Formula	Space group	System	measured	Theory	Remark	Result
CaPd2AuAs	P4/nmm	-	-	r²SCAN	-	density 9.06 g/cm³; cohesive energy 4.03 eV/atom; states at Fermi level 0.33 per eV per atom
monoclinic Be3HCl5	Cc	-	-	r²SCAN+rVV10	-	density 1.72 g/cm³; energy above competing phases 21 meV/atom; cohesive energy 3.70 eV/atom
tetragonal Li2BaSnS4	I-42m	-	-	vdW-DF-cx	-	net moment 0.00 μB/atom
rhombohedral graphite (carbon)	-	atomically thin sheet, layer number N = 1	-	LDA	-	cleavage energy 0.14 J/m2
IrAsS	Pmn21	-	-	r²SCAN with spin-orbit coupling	-	share of the conduction edge's spins on one axis in r2SCAN 100 %; spin splitting at the conduction edge in r2SCAN 151 meV; spin splitting at the valence edge in r2SCAN 28 meV; valley splitting of the valence edge in r2SCAN 0.000 meV
SnGeSb4Te8	Cm	+2% uniaxial strain along [001]	-	PBEsol0	doubtful: the step to a band edge, which was taken from another method's bands, may not hold here	calculated smallest direct gap 1.264 eV
CdZn(OH)4	P-3m1	-	-	r²SCAN+rVV10	-	hole mass in the heaviest direction 2.08 mₑ; holes' distance to the next band at their edge 0.49 eV; electrons' least distance to the next band, among the states near their edge 2.17 eV; holes' least distance to the next band, among the states near their edge 0.00 eV; mean hole mass within the layers 1.06 mₑ
monoclinic sodium hexafluorohafnate(IV) (Na2HfF6)	C2/c	-	-	r²SCAN	-	volume 12.0 Å³/atom
cubic SrIr2	Fd-3m	-	bulk modulus = 148.7 GPa (cubic Laves phase C15 (MgCu2 type))	PET-OMAD-S (machine-learned potential)	-	bulk modulus 157 GPa
rhombohedral NiSi3	R3m	-	-	PBEsol	-	energy of formation -0.23 eV/atom
rhombohedral Ir2Zn3	R-3m	-	-	r²SCAN	-	energy of formation -0.16 eV/atom
wolframite-type indium orthovanadate	-	-	InVO4 (phase not stated): density = 4.61 g/cm³ (crystalline phase)	r²SCAN	-	density 5.79 g/cm³; energy above competing phases 57 meV/atom; cohesive energy 5.30 eV/atom
RbAlF4	P-62m	-	-	r²SCAN+rVV10	-	calculated band gap 8.15 eV
L21 Ni2ZrAl	-	-	-	PBE	-	density 6.80 g/cm³; energy above competing phases -14 meV/atom; cohesive energy 5.40 eV/atom; states at Fermi level 0.84 per eV per atom
rhombohedral Cu3SbSe3	R-3	-	Cu3SbSe3 (Pnma): volume = 20.70 Å³/atom (diffraction)	r²SCANh	-	volume 21.5 Å³/atom
BaZnSn	P-6m2	-	-	r²SCAN	-	density 5.61 g/cm³; cohesive energy 2.88 eV/atom; states at Fermi level 0.29 per eV per atom
trigonal Nb2CN	P3m1	uniaxially strained by -2% along [1-100]	-	PBE	-	calculated band gap 0.00 eV
rhombohedral Sr3Dy2O6	R-3c	-	-	HSE06	4f levels left out	calculated band gap 5.05 eV
L11 PtCu	-	at a pressure of 5 GPa	PtCu (L1_1 (rhombohedral, ordered), R-3m) at ambient pressure: a = 2.7, c = 12.9 Å; PtCu (rhombohedral mineral, R-3m) at ambient pressure: density = 15.63 g/cm³ (calculated from X-ray cell)	PBEsol	-	lattice constant a 2.687 Å; lattice constant c 12.60 Å; density 16.36 g/cm³; mean distance to the nearest neighbour 2.610 Å; shortest distance from Pt to its first shell of neighbours 2.610 Å; longest distance from Pt to its first shell of neighbours 2.687 Å
Rb2Sb4O7	P-1	-	-	r²SCAN, averaged at 300 K	-	mean hole mass 3.97 mₑ
rhombohedral chromic chloride	-	u: 7.1, double counting: following, kelvin: 600	-	PBEsol+DMFT at 600 K with U = 7.1 eV	-	magnetic ions' share of the states at the poorer edge of the gap by DMFT, taken as 0 if there is no gap or a wide band sets it 65 %
rock-salt scandium monoselenide	-	-	-	PBE	-	elastic constant C44 22.61 GPa; Poisson's ratio (Hill average) 0.291; longitudinal speed of sound in a polycrystal 5.201 km/s; transverse speed of sound in a polycrystal 2.823 km/s; elastic Debye temperature 342.8 K
rock-salt lithium fluoride	-	neutral fluorine vacancy, 32 atoms/cell	-	PBE	-	net spin moment of the cell 1 μB; largest spin moment on one atom 0.017 μB
orthorhombic RbCuTe4	P2_12_12_1	-	-	HSE06	-	calculated band gap 0.87 eV